Computed values

compound & space group & functional & K$_{0}$ [GPa] & measured \\
\hline
SrPtZn2 & R3m & PBEsol & 63 & - \\
SeS$_{2}$ & C2 & r2SCAN+rVV10 & 16 & - \\
AlB2-type WB$_{2}$ & - & PET-OMat-S (machine-learned potential) & 265 & WB2 (P63/mmc): bulk modulus = 349 GPa (powder, ultrasonic) \\
NiMg$_{2}$O$_{3}$ & Immm & PBEsol & 176 & - \\
InAg$_{2}$Ba$_{2}$ & Immm & r2SCAN & 33 & - \\
PdTi$_{2}$Ge$_{2}$ & C2/m & r2SCAN & 148 & - \\
Ti$_{7}$Fe$_{9}$O$_{24}$ & P1 & r2SCAN+U & 189 & - \\
GaAl$_{3}$Fe$_{4}$Ge$_{4}$ & I4mm & HSE06 & 150 & - \\
AgCd2GaSe2S2 & Cm & r2SCAN+rVV10 & 52 & - \\
MgLaRhSi2 & I-4m2 & PET-OMat-S (machine-learned potential) & 102 & - \\
Ga$_{2}$Cr$_{2}$V & C2/m & r2SCAN & 105 & - \\
IrLa$_{4}$Ge$_{3}$ & Pmm2 & r2SCAN & 71 & - \\
Sc$_{18}$GeTe$_{28}$ & R3 & r2SCAN+rVV10 & 35 & - \\
Ir$_{8}$Mg & I4/mmm & SevenNet-0 (machine-learned potential) & 217 & - \\
C10H14Br2ClN & P-1 & r2SCAN+rVV10 & 12 & - \\
Ag$_{3}$SrBa$_{2}$O$_{6}$ & P4/mmm & r2SCAN & 81 & - \\
TaAlPb$_{2}$O$_{6}$ & Fm-3m & GAM & 162 & - \\
Zn$_{5}$Ni$_{2}$ & P4/mbm & r2SCAN & 127 & - \\
cubic AlKO$_{2}$ & - & r2SCAN & 100 & - \\
InTa$_{4}$C$_{3}$ & P6$_{3}$/mmc & r2SCAN & 240 & - \\
Zn$_{2}$PdLiTi$_{8}$ & I4/mmm & PBEsol & 117 & - \\
Co$_{10}$Ge$_{3}$O$_{16}$ & R-3m & r2SCAN+U & 182 & - \\
CaLaRh2 & P4/mmm & PBEsol & 81 & - \\
AgCu$_{5}$Pd$_{2}$ & I4/mmm & r2SCAN & 158 & - \\
Zn$_{2}$Pt$_{3}$Mg$_{3}$ & Immm & r2SCAN & 127 & - \\
CsIO$_{3}$ & Pmn2$_{1}$ & r2SCAN & 23 & - \\
FeVZr & Amm2 & r2SCAN & 125 & - \\
CdGa4Bi4S & R3m & r2SCAN & 45 & - \\
TaAlGe & F222 & r2SCAN & 158 & - \\
SrBa$_{2}$Br$_{6}$ & P-62m & vdW-DF3-opt2 & 34 & - \\
PtRhNiTi & Pmmm & r2SCAN & 238 & - \\
LuCu4Al8 & I4/mmm & r2SCAN & 116 & - \\